Computed values

Within HSE06, orthorhombic ZnBa2S3 in Pnma, no. 62 is found to have a calculated energy band gap of 3.0 eV. In the lab, it shows a band gap of 3.18 eV (powder, optical absorption spectrum).
tetragonal CdLiFrTe2 in I-4m2, no. 119 was studied in HSE06, where its calculated energy band gap equals 2.3 eV.
Within DD-PBE0, orthorhombic Zn2BeS3 in Imm2, no. 44 (pressurized to 6 GPa) is found to have a calculated energy band gap of 4.3 eV.
cubic Mg16CeSi7O32 in P-43m, no. 215 was studied in r2SCAN0, where its calculated energy band gap equals 5.7 eV.
BaCaMnO4 in I4mm (+0.5% uniaxial strain along [001]) was studied in HSE06, where its calculated energy band gap equals 2.2 eV.
Within HSE06, monoclinic Pb2PO4I in P2_1/c, no. 14 is found to have a calculated energy band gap of 3.8 eV.
Within HSE06, wurtzite magnesium telluride is found to have a calculated energy band gap of 3.4 eV. In the lab, MgTe (P63mc) shows a band gap of 3.49 eV (β, wurtzite, direct).
Within HSE06, Pb4GeTe5 in I4 is found to have a calculated energy band gap of 1.3 eV.
Within HSE06, rhombohedral CdB2PbO6 in R-3, no. 148 is found to have a calculated energy band gap of 2.8 eV.
Within r2SCAN, tetragonal AlZn7Y2 in P-4m2, no. 115 is found to have a calculated energy band gap of 0.0 eV.
Within vdW-DF-C09, rhombohedral ZnCdSSe in R3m, no. 160 (under +2.25% shear between [1-100] and [0001]) is found to have a calculated energy band gap of 0.8 eV. Experimentally, Cd0.5Zn0.5S0.5Se0.5 (wurtzite, P63mc) has a band gap of 2.43 eV (film, 300 K, optical transmission).
trigonal Zr2TaSe6 in P-3m1, no. 164 was studied in HSE06+D3(BJ), where its calculated energy band gap equals 0.0 eV.